First-principles data

| Formula | Symmetry | Case | Method | Remark | Highest zone-center phonon [cm⁻¹] | lab value |
|---|---|---|---|---|---|---|
| Ni₃Pt₄Cu | P4/mmm, no. 123 | - | DFT (PBEsol) | without LO-TO splitting | 251 | - |
| cesium zirconium chloride (Cs₂ZrCl₆) | P3̄m1, no. 164 | +1.5% uniaxial strain along [1-100] | PET-OMAD-S (machine-learned potential) | without LO-TO splitting | 313 | - |
| zinc tellurite (ZnTeO₃) | Pbca, no. 61 | - | DFT (r2SCAN) | without LO-TO splitting | 784 | - |
| YCo₂B₂ | Fddd, no. 70 | - | DFT (PBEsol) | without LO-TO splitting | 778 | - |
| CdZnTe₂ | I4̄2d, no. 122 | - | r2SCANh | without LO-TO splitting | 176 | - |
| Ba₂CuSe₃ | Immm, no. 71 | - | optB88-vdW | without LO-TO splitting | 219 | - |
| GaB₂As₃ | Imm2, no. 44 | - | DFT (r2SCAN) | without LO-TO splitting | 643 | - |
| Ag₂CuSbSe₄ | I4̄2m, no. 121 | - | r2SCAN+rVV10 | without LO-TO splitting | 217 | - |
| Sc₂NiAs | Amm2, no. 38 | -3% biaxial strain in the (001) plane | PET-OMat-S (machine-learned potential) | without LO-TO splitting | 283 | - |
| BaMg₂N₂ | P3̄m1, no. 164 | at 9 GPa | DFT (r2SCAN) | without LO-TO splitting | 539 | - |
| EuAgSeF | P4/nmm, no. 129 | - | hybrid DFT (HSE06) | without LO-TO splitting | 276 | - |
| NaLiBe₂Bi₂ | P3̄m1, no. 164 | - | PET-OMat-S (machine-learned potential) | without LO-TO splitting | 408 | - |
| Sr₄CoAu | P4/mmm, no. 123 | - | DFT (r2SCAN) | without LO-TO splitting | 121 | - |
| SrZnGe₂O₆ | R3̄, no. 148 | - | r2SCAN+D3(BJ)-ATM | without LO-TO splitting | 665 | - |
| zinc selenide (ZnSe) | P3m1, no. 156 | - | hybrid DFT (HSE06) | without LO-TO splitting | 248 | ZnSe (zinc blende, F-43m): highest zone-centre phonon = 205 cm⁻¹ (powder, 300 K, Raman scattering) |
| MnZrTe₃ | P2₁/m, no. 11 | - | r2SCAN+rVV10 | without LO-TO splitting | 200 | - |
| L12 MnNi3 | Pm-3m | +1% uniaxial strain along [110] | MEAM (force field) | without LO-TO splitting | 318 | - |
| Sc₃CoSn₃Ge₂ | P6̄2m, no. 189 | - | PET-OMat-S (machine-learned potential) | without LO-TO splitting | 222 | - |
| Ti₂AlAg | P4/mmm, no. 123 | - | DFT (PBEsol) | without LO-TO splitting | 319 | - |
| Mo₂AuC | R3̄m, no. 166 | - | MACE-MPA-0 (machine-learned potential) | without LO-TO splitting | 351 | - |
| ScPtF₆ | P1̄, no. 2 | - | DFT (PBEsol) | without LO-TO splitting | 614 | - |
| Rb2Na2TiTe4 | C222 | - | DFT (r2SCAN) | without LO-TO splitting | 288 | - |
| BiMgF₅ | C2/c, no. 15 | - | DFT (r2SCAN) | without LO-TO splitting | 552 | - |
| In3Al2P2As3 | R3m | - | SevenNet-l3i5 (machine-learned potential) | without LO-TO splitting | 412 | - |
| Na₃RuH₇ | P4₂/mnm, no. 136 | - | DFT (r2SCAN) | without LO-TO splitting | 2084 | - |
| InAlWO₆ | P3̄1c, no. 163 | +3% biaxial strain in the (0001) plane, other dimensions held | DFT (PBEsol) | without LO-TO splitting | 764 | - |
| Ni3Ag3Ga2 | Pmmm | - | DFT (PBEsol) | without LO-TO splitting | 239 | - |
| BaIrGe | P2₁3, no. 198 | - | PET-MAD-S 1.6 (machine-learned potential) | without LO-TO splitting | 240 | - |
| Mg₂MoN₃ | C2/c, no. 15 | - | SevenNet-l3i5 (machine-learned potential) | without LO-TO splitting | 716 | - |
| divanadium nitride (V₂N) | P4₂/mnm, no. 136 | - | GFN1-xTB (tight binding) | without LO-TO splitting | 490 | - |
| Li₂RhGa | F4̄3m, no. 216 | - | MACE-MPA-0 (machine-learned potential) | without LO-TO splitting | 416 | - |
| Ti₃Cu₅ | Cmmm, no. 65 | - | MACE-MPA-0 (machine-learned potential) | without LO-TO splitting | 242 | - |